* VOF (No. 62): r2SCAN+U site moments (V) 1.60 μB
* C14H10N4S2 (P21/c): HSE computed band gap 2.86 eV
* Rh<sub>2</sub>BiO<sub>5</sub> (No. 62): r²SCAN states at the Fermi level 0.34 per eV per atom
* Al<sub>4</sub>Ga<sub>2</sub>O<sub>9</sub> (No. 165), n-type conduction: r2SCAN+SOC highest power factor over relaxation time (300 K) 2.5 ×10¹⁰ W/(m K² s), highest power factor over relaxation time (900 K) 13 ×10¹⁰ W/(m K² s)
* PdB<sub>2</sub>O<sub>4</sub> (No. 122), oxygen-site vacancy (VO), Wyckoff position 8d at (0.25, 0.25, 0.12): r2SCAN with HSE06 band edges (remark: further charges may be stable) zero phonon line (electron capture at charge +2) 2.10 eV, relaxation energy (electron capture at charge +2) 0.48 eV, emission peak if radiative (electron capture at charge +2) 1.62 eV
* In<sub>2</sub>Nb<sub>4</sub>Ta<sub>5</sub> (No. 12): r²SCAN resistivity times mean free path along worst axis 27.7 ×10⁻¹⁶ Ω m²
* SnSr<sub>2</sub> (No. 62), substitutional yttrium on the strontium site (YSr), growth environment most conducive to this defect, lattice site 4c (0.15, 0.25, 0.57): r2SCAN with HSE06 band edges formation energy with Fermi level in mid gap 0.03 eV
* AlZnSc<sub>2</sub> (No. 123): HSE lowest optical phonon at the zone centre (negative if imaginary) 154.0 cm⁻¹
* TiO<sub>7</sub>N<sub>2</sub> (No. 43): r2SCAN+U+rVV10 density 2.82 g/cm³, energy above competing phases 73 meV/atom
* MgAl2O4 spinel (Fd-3m): HSE (remark: without LO-TO splitting) top optical phonon 774 cm-1; vs lab value: highest zone-centre phonon 768 cm⁻¹ (cubic spinel, single crystal, confocal Raman)
* Cs2UO2(NO3)4 (P21/c): DD-RSH-CAM with spin-orbit coupling computed band gap 7.70 eV
* VAgSrO<sub>4</sub> (No. 11): r2SCAN shifted to the HSE06 gap refractive index at long wavelengths 1.99, electronic permittivity 3.96, refractive index at 589 nm 2.04, birefringence at long wavelengths 0.058, birefringence at 589 nm 0.066, Abbe number 25
* Ca5Pd4Zn (P4/mmm): r²SCAN unscreened plasma energy of free electrons 4.58 eV, least unscreened plasma energy over polarisations 3.96 eV, lowest plasmon 9.75 eV, plasmonic quality −ε1/ε2 at 633 nm 1.6, sunlight absorbed by an opaque piece 29 %, daylight through a 10 nm film 48 %
* RhWNb<sub>14</sub> (No. 65): r²SCAN states at the Fermi level per eV per atom of its element (Nb 4d) 0.87, states at the Fermi level per eV per atom of its element (W 5d) 0.49, states at the Fermi level per eV per atom of its element (Rh 4d) 0.34
* Ga<sub>3</sub>Pt<sub>4</sub>YCa<sub>2</sub> (No. 115): r²SCAN colour CIELAB (L*) 76, colour CIELAB (a*) 5, colour CIELAB (b*) 1, colour CIELAB (C*) 6
* ZnHgMg<sub>2</sub>S<sub>4</sub> (No. 8): r²SCAN hole mass (harmonic mean over directions) 0.444 m_e
* Nb<sub>2</sub>FeCa<sub>3</sub>O<sub>9</sub> (No. 164): DFT-LDA (remark: doubtful: the run may have ended in a false, metastable or unconverged electronic or spin state) density of states within about 0.4 eV of the Fermi level 0.169 states/eV per atom, spin polarisation near the Fermi level -77.06 %, largest spin moment on one atom 3.571 μB
* In7GaSe5S3 (P3m1): rVV10 energy of formation -0.52 eV/atom
* CoGaAlO4 (P4122): r2SCAN+U shifted to the HSE06 gap onset of direct absorption at 1 per μm 4.40 eV, computed onset above band gap 0.36 eV, onset of direct absorption at 10 per μm 5.79 eV, direct absorption at 589 nm 0.00 per μm, efficiency of an ideal solar cell 0.5 μm thick by direct absorption 0.0 %
* Zn(NH3)2Se4 (P21), electrons: r2SCAN+SOC Seebeck coefficient at 600 K (doping 1e+18 per cm³) -615 μV/K, Seebeck coefficient at 600 K (doping 1e+19 per cm³) -417 μV/K, Seebeck coefficient at 600 K (doping 1e+20 per cm³) -221 μV/K, Seebeck coefficient at 600 K (doping 1e+21 per cm³) -71 μV/K
* Ga<sub>4</sub>Co<sub>5</sub>Cr (No. 123): r²SCAN mean interband ε2 from 800 to 2500 nm 31
* CuCa<sub>2</sub>F<sub>8</sub>(110) surface (No. 12), top layer F, then F and Cu, from the bulk band edges: HSE (remark: The electron affinity lies outside the usual range, so it may be wrong) surface ionization energy 10.42 eV
* SnGaAu (No. 2): r²SCAN states at the Fermi level 0.31 per eV per atom
* Pd<sub>4</sub>VZr<sub>2</sub>As<sub>4</sub> (No. 6): r²SCAN bulk modulus 130 GPa